Within r2SCAN, Ba2GeO4 [Ama2] (on the lattice of Sr2GeO4) is found to have a static ε$_r$ of 10.6. Within r2SCAN, tetragonal ordered CdS$_{0.25}$Se$_{0.75}$ [I-42m] (remark: doubtful) is found to have a static ε$_r$ of 9.9. Within r2SCAN, Ba3ZnNb2O9 [P-3m1] is found to have a static ε$_r$ of 52.3. When Ba3ZnNb2O9 (perovskite) is measured, the static permittivity is 41 (ceramic, 9.5 GHz, annealed in N2). Within r²SCAN+U and HSE06, triclinic Ca$_4$Al$_3$CrSiBO$_{14}$ [P1] is found to have a static ε$_r$ of 10.1. Within PBEsol, cubic CaPdF$_6$ [Fm-3m] is found to have a static ε$_r$ of 4.8. Within r²SCAN+U and HSE06, alpha-BaV$_2$(P$_2$O$_7$)$_2$ is found to have a static ε$_r$ of 9.1. orthorhombic Lu$_2$TiO$_5$ [Pnma] was studied in r2SCAN, where its static ε$_r$ equals 14.9. Within r²SCAN+D3(BJ), orthorhombic GeO$_2$ [Ibam] is found to have a static ε$_r$ of 6.3. As measured, GeO2 (P42/mnm) has a static permittivity of 14.5 (single crystal, in the basal plane, infrared reflectance). monoclinic Sr$_2$HgO$_2$Br$_2$ [C2/m] was studied in PBEsol, where its static ε$_r$ equals 11.3. Within r²SCAN and r²SCAN+rVV10, orthorhombic C3H4AgN3 [Pna21, no. 33] is found to have a static ε$_r$ of 4.0. Within r2SCAN, cubic LiCaCoH$_6$ [F-43m] ((110)-plane biaxial strain: +2%, cell clamped out of plane) is found to have a static ε$_r$ of 13.7. rhombohedral KZn2(BO3)Cl2 [#155] was studied in r2SCAN, where its static ε$_r$ equals 5.0.